Formula, Space group, System, Functional, Result, expt.
CuZnP2O7, P-1, -, DFT-r2SCAN, conduction-band effective mass 11° off the ac-plane normal 12 m_0; effective mass of electrons at an angle of 13° to the crystallographic a axis 48 m_0, -
Ba2Ru3O8, C2/m, -, MACE-MPA-0 (machine-learned potential), bulk modulus B 101 GPa, -
Ir4Bi4TeSe3, R3, -, optB88-vdW, volume per atom 23.1 Å³ per atom, -
antiperovskite Ti3AlC, -, -, DFT-r2SCAN, bulk modulus B 162 GPa, bulk modulus 140.4 GPa (powder)
NaLiTi2O4, P1, -, r²SCAN+U, energy offset ΔE to the next same-spin valence band 0.27 eV, -
CuAuSe4, P2_1/m, -, DFT-r2SCAN, volume per atom 22.6 Å³ per atom, volume 21.67 Å³/atom (diffraction)
Na2HfAs2, P-3m1, on the lattice of Na2ThAs2, DFT-HSE06, "calculated direct gap Eg,dir 1.247 eV", -
Be2(BO3)(OH)·H2O, Cc, -, DFT-HSE06, calculated minimum direct band gap 7.57 eV; calculated band gap including spin-orbit coupling 7.52 eV, -
β-zirconium(II) iodide, -, -, HSE06+SOC, "σa/τ (undoped, 600 K) 0.043 ×10¹⁸ per Ω m s; σa/τ (undoped, 900 K) 0.68 ×10¹⁸ per Ω m s; intrinsic σ/τ along b at 600 K 0.015 ×10¹⁸ per Ω m s; intrinsic σ/τ along b at 900 K 0.18 ×10¹⁸ per Ω m s; undoped conductivity σ along lattice vector c divided by scattering time τ at 600 K 0.011 ×10¹⁸ per Ω m s; undoped conductivity σ along lattice vector c divided by scattering time τ at 900 K 0.12 ×10¹⁸ per Ω m s", -
PtAuAl2, P4mm, -, DFT-r2SCAN, 450 nm reflectance 46 %; 550 nm reflectance 48 %; 633 nm reflectance 58 %; 650 nm reflectance 57 %, -
defect chalcopyrite cadmium gallium sulfide, -, conduction electrons, r²SCAN+SOC, thermopower at 900 K for a doping level of 1e+18 cm⁻³ -457 uV/K; thermopower at 900 K for a doping level of 1e+19 cm⁻³ -264 uV/K; thermopower at 900 K for a doping level of 1e+20 cm⁻³ -105 uV/K, -
Mg3Si9B36C, R3m, -, DFT-r2SCAN, K/G 1.32; compressional wave velocity 11.6 km/s; sound velocity vT (shear mode) 7.14 km/s; average sound velocity 7.88 km/s; Debye temperature θD 1096 K; minimum lattice contribution to the thermal conductivity 3.1 W/m·K, -
Y2ScGaN4, C2/m, -, LAK, calculated band gap 1.22 eV, -
CeVI6, P-31m, -, r²SCAN+U+rVV10, main component Vzz of the EFG tensor at V 0.84 ×10²¹ V/m²; EFG asymmetry (V) 0.00; V quadrupolar coupling magnitude 1.06 MHz; V NQR frequency ν_NQR (highest line) 0.227 MHz; main component Vzz of the EFG tensor at I -20.2 ×10²¹ V/m²; EFG asymmetry (I) 0.74, -
CoP, Pnma, -, DFT-r2SCAN, L* 75; CIE a* 0.00; colour coordinate b* 8; metric chroma C*ab 8, -
RbLiHfS3, Cmcm, Nb on Hf's site, r²SCAN with HSE06 band edges, "ZPL (h⁺ capture at q = 0) 1.43 eV; dFC (hole capture, initial charge state 0) 0.57 eV; mean energy of the phonons coupled to hole capture by a centre of charge 0 34 meV; lower-bound Huang-Rhys factor for capture of a hole by the defect with charge 0 16.7; classical activation barrier to radiationless hole capture at a centre of charge 0 0.33 eV; luminescence band maximum for radiative capture of a hole by the defect with charge 0 0.87 eV", -